Calculated properties

GdAl2Si2 in P-3m1, trigonal was studied in r2SCAN, where its volume equals 20.3 Å³/atom. In experiments on GdAl2Si2 (P-3m1), the volume is 20.26 Å³/atom (diffraction).

VO2F in P21, monoclinic was studied in r2SCAN+rVV10, where its lowest optical vibration equals 157 cm⁻¹ and its highest vibration at Γ, with the longitudinal shift equals 1068 cm⁻¹.